* Zr<sub>6</sub>Ti<sub>2</sub>Re(40-3) surface (space group C2/m, #12): DFT (r2SCAN) surface energy 1.8 J/m2
* Fr<sub>2</sub>CrCl<sub>5</sub>·4H<sub>2</sub>O (space group C2/c, #15): r²SCAN+U field gradient Vzz (Fr) -3.83 ×10²¹ V/m², field gradient's asymmetry (Fr) 0.45, field gradient Vzz (Cr) 0.98 ×10²¹ V/m², field gradient's asymmetry (Cr) 0.80, quadrupole coupling size (Cr) 3.55 MHz, highest NQR line (Cr) 1.96 MHz
* Ti<sub>5</sub>NbNi<sub>6</sub>Ag<sub>3</sub> (space group Cmmm, #65), pair arrangement: intermediate: DFT (r2SCAN) density of states within about 0.4 eV of the Fermi level 0.765 states/eV per atom
* La10N2O4Se7S (space group Cm): SevenNet-0 (machine-learned potential) bulk modulus 65 GPa
* Ti4InGaC2 (space group P-6m2): DFT (r2SCAN) electrons per atom (filled shells, Ti 3d) 2.8, band centre from the Fermi level (filled shells, Ti 3d) -2.24 eV, electrons per atom (filled shells, In 5s) 1.2, band centre from the Fermi level (filled shells, In 5s) -5.48 eV, electrons per atom (filled shells, In 5p) 2.4, band centre from the Fermi level (filled shells, In 5p) -2.89 eV
* Na<sub>2</sub>HgS<sub>2</sub> (space group I4/mmm, #139): BEEF-vdW lowest optical phonon at the zone centre (negative if imaginary) -96.57 cm⁻¹
* Ta8W (space group I4/mmm): DFT (r2SCAN) plasma frequency 6.63 eV, rms Fermi velocity 5.31 ×10⁵ m/s, resistivity times mean free path 6.30 ×10⁻¹⁶ Ω m², lowest plasma frequency 5.94 eV, highest plasma frequency 7.83 eV, resistivity times mean free path along best axis 4.36 ×10⁻¹⁶ Ω m²
* Rb<sub>3</sub>TiOF<sub>5</sub> (space group I4mm, #107): r²SCAN shifted to the HSE06 gap refractive index at 589 nm (across c) 1.49, refractive index at 589 nm (along c) 1.60
* glassy Te-Si-Se-Ge (25 at.% Si, 25 at.% Se and 5 at.% Ge, balance Te): DFT (r2SCAN) (remark: a learned potential made the glass) static dielectric constant 10.8
* Hf<sub>3</sub>TaC<sub>4</sub> (space group R-3m, #166): DFT (r2SCAN) states at the Fermi level 0.20 per eV per atom
* BaMn<sub>2</sub>As<sub>2</sub> (space group I4/mmm, #139): DFT-PBEsol net moment 0.0 μB/atom
* La6IrBr11 (space group C2/m): r²SCAN+rVV10 mean Bader basin volume (La) 22.9 Å³, mean Bader basin volume (Ir) 38.0 Å³, mean Bader basin volume (Br) 34.6 Å³
* LaAg3P2S8 (space group C2/c): DFT (r2SCAN) elastic constant (C11) 46.2 GPa, elastic constant (C12) 25.7 GPa, elastic constant (C13) 33.0 GPa, elastic constant (C22) 59.2 GPa, elastic constant (C23) 34.5 GPa, elastic constant (C33) 60.2 GPa
* ZB GaAs, boron-for-gallium substitution neighboring a beryllium-for-gallium substitution (B<sub>Ga</sub>–Be<sub>Ga</sub>): DFT (r2SCAN) binding energy (positive if they attract) (B_Ga(0) + Be_Ga(-1) → B_Ga–Be_Ga(-1)) -0.04 eV
* OsO<sub>2</sub>F<sub>3</sub> (space group P2<sub>1</sub>/c, #14): r²SCAN+rVV10 calculated least direct gap 0.94 eV, calculated band gap with spin-orbit coupling 0.93 eV
* YbFe4Sb12 (space group Im-3), Sb 3d core level, reference: antimony, in space group 166: DFT (r2SCAN) binding energy from the Fermi level 527.63 eV, binding energy shift -0.57 eV, initial state part of the shift -0.62 eV, screening part of the shift 0.05 eV
* Nb2Ni4Al3Ge3 (space group I4/mmm): DFT-PBEsol lowest optical phonon at the zone centre (negative if imaginary) 87.35 cm⁻¹
* chalcopyrite BeSiAs<sub>2</sub>, hydrogen at an interstitial site (H<sub>i</sub>): r²SCAN, against HSE06's band edges defect's donor level, below the conduction-band bottom 0.81 eV, defect's acceptor level, above the valence-band top 0.85 eV, defect's deepest level, from the nearer band edge 0.81 eV, formation energy of interstitial H⁺ at the valence-band top 1.34 eV
* KGd<sub>3</sub>O<sub>2</sub>NI<sub>3</sub> (space group Fmmm, #69): PBEsol ΔSCF, scaled to measurement estimated energy of Ce³⁺'s lowest 4f-5d absorption 2.50 eV
* C16H16O5S (space group P-1), Cl on O's site, site 2i at 0.1 0.23 0.45, in equilibrium with the phases into which the crystal would decompose: r²SCAN+rVV10 with HSE06 band edges (remark: further charges may be stable) formation energy with Fermi level at valence band top (charge +1) -0.02 eV, formation energy with Fermi level at valence band top (charge 0) 1.04 eV
* YVO4 (space group I41/amd), Zr on Y's site: hybrid DFT (HSE06) (remark: further charges may be stable) zero phonon line (hole capture at charge 0) 3.65 eV, relaxation energy (hole capture at charge 0) 1.11 eV, mean phonon energy (hole capture at charge 0) 83 meV, lower bound on the Huang Rhys factor (hole capture at charge 0) 13.4, classical barrier to nonradiative capture (hole capture at charge 0) 1.44 eV, emission peak if radiative (hole capture at charge 0) 2.54 eV
* Y<sub>2</sub>Pd<sub>3</sub>AgGa<sub>4</sub> (space group P-4m2, #115): DFT (r2SCAN) bulk modulus 111 GPa
* SrAu<sub>2</sub>GaAl (space group P4/nmm, #129): DFT (r2SCAN) absorption of a small sphere in water (400 to 700 nm) 22 μm²/μm³, absorption of a small sphere in water (700 to 1350 nm) 5.5 μm²/μm³
* NbAgCo<sub>2</sub>Ni<sub>2</sub> (space group Imm2, #44): BEEF-vdW energy of formation 0.0 eV/atom
* Ti<sub>5</sub>Sn<sub>2</sub>C<sub>3</sub> (space group R-3m, #166): DFT (r2SCAN) interband ε2 (0.5 eV) 47, interband ε2 (0.75 eV) 37, interband ε2 (1 eV) 26, interband ε2 (1.25 eV) 25, interband ε2 (1.5 eV) 20, interband ε2 (2 eV) 16
* Sc<sub>5</sub>Ga<sub>2</sub>Ge (space group I4/mcm, #140): DFT (r2SCAN) mean Bader basin volume (Sc) 13.7 Å³, mean Bader basin volume (Ga) 28.7 Å³, mean Bader basin volume (Ge) 35.6 Å³
* glassy SiO<sub>2</sub>, chromium-for-silicon substitution (Cr<sub>Si</sub>), ⟨…⟩ over sites: hybrid DFT (HSE06) (remark: this method missed its lab check; a learned potential made the glass; HSE06 spreads holes too much in silica) vertical level above valence band (charge +2 to +1) 0.69 eV, vertical level below conduction band (charge +2 to +1) 6.80 eV, vertical level above valence band (charge +1 to 0) 2.65 eV, vertical level below conduction band (charge +1 to 0) 4.84 eV, vertical level above valence band (charge 0 to +1) 0.32 eV, vertical level below conduction band (charge 0 to +1) 7.17 eV
* Na<sub>2</sub>RhP<sub>2</sub> (space group P4/mbm, #127): DFT (r2SCAN) states at the Fermi level 0.22 per eV per atom
* HoCrO<sub>3</sub> (space group Pnma, #62): r²SCAN+U rms displacement at 298 K (Ho, a) 0.057 Å, rms displacement at 298 K (Ho, b) 0.064 Å, rms displacement at 298 K (Ho, c) 0.063 Å, rms displacement at 298 K (Cr, a) 0.052 Å, rms displacement at 298 K (Cr, b) 0.052 Å, rms displacement at 298 K (Cr, c) 0.053 Å
* InAlBSb<sub>3</sub> (space group Cm, #8): PET-MAD-S 1.6 (machine-learned potential) bulk modulus 58 GPa
* SrCaZn<sub>2</sub>F<sub>8</sub> (space group I-4, #82): DFT (r2SCAN) mean electron mass 0.58 m_e
* K<sub>2</sub>MnSnTe<sub>4</sub> (space group I-42m, #121): hybrid DFT (HSE06) calculated least direct gap 1.80 eV, calculated band gap with spin-orbit coupling 1.41 eV